We ran r2SCAN on Mg2GaAl (C2/m, monoclinic) and found that its spectral position of the reflectivity minimum is 700 nm and its reflectance R(λ_dip) is 73 %.
We ran r2SCAN+rVV10 on AgPbUS4 (Imma, orthorhombic) and found that its net magnetic moment μ is 0.00 μB/atom.
We ran r2SCAN with HSE06 band edges on the S self-interstitial in tetragonal AgGaS2 and found that its unpaired-spin count for q = +1 is 1 and its unpaired-spin count for q = 0 is 0.00.
When NbCr3Ga2C2 (P3m1, trigonal) is calculated with r2SCAN, the cell volume per atom is 12.6 Å³/atom.
We ran HSE06 with spin–orbit coupling on GeP7 (P2_1/c, monoclinic) and found that its intrinsic electron or hole concentration at 600 K is 1.8e+15 cm⁻³ and its intrinsic electron or hole concentration at 900 K is 1.3e+17 cm⁻³.
We ran r2SCAN+U on RbLiUBr5 (C2/c) and found that its cell volume per atom is 37.7 Å³/atom.
We ran r2SCAN+U on FeGeF6 (P-1, triclinic) (for T = 300 K) and found that its a-axis lattice thermal conductivity of a single 100 nm grain is 3.4 W/mK, its lattice thermal conductivity κ_L of an individual 100 nm crystallite along the b axis is 3.4 W/mK and its intragrain lattice thermal conductivity along c for a grain size of 100 nm is 4.0 W/mK.
When the tin (100)/monolayer zirconium triselenide contact is calculated with r2SCAN+rVV10 (remark: the sheet didn't stay whole), the work of separation without relaxation is 0.883 J m⁻², the height of the monolayer above the substrate surface is 2.959 Å, the work function Φ of the contact is 4.227 eV and the change in vacuum level upon adsorption of the 2D material is 0.884 eV.
When RbAgNpCl6 (P-31c) is calculated with r2SCAN+U, the width of the fully spin-polarized energy window below the VBM is 0.11 eV and the onset of opposite-spin states above the bottom of the conduction band is 0.68 eV.
We ran r2SCAN on Au4Al (I4/m, tetragonal) and found that its cell volume per atom is 17.0 Å³/atom. In experiments on Au4Al (P213), the volume is 16.59 Å³/atom (diffraction).
We ran r2SCAN+rVV10 shifted to the HSE06 gap on HgAtF (P-1, triclinic) and found that its calculated energy difference ΔE (absorption onset minus band gap) is 0.25 eV, its direct absorption onset at α = 10 μm⁻¹ is 2.54 eV, its direct contribution to the absorption coefficient at 589 nm is 6.1 per μm and its ideal solar cell efficiency for a 0.5 μm thick absorber with direct absorption only is 26.7 %.
When Rb2KRuOF5 (I4mm, tetragonal) is calculated with r2SCAN, the occupation n_4p per Rb atom is 6.0, the centroid of the occupied Rb 4p PDOS (E_VBM = 0) is -10.70 eV, the occupation n_3p per K atom is 6.0, the centroid of the occupied K 3p PDOS (E_VBM = 0) is -12.65 eV, the occupation n_4d per Ru atom is 5.8 and the centroid of the occupied Ru 4d PDOS (E_VBM = 0) is -3.28 eV.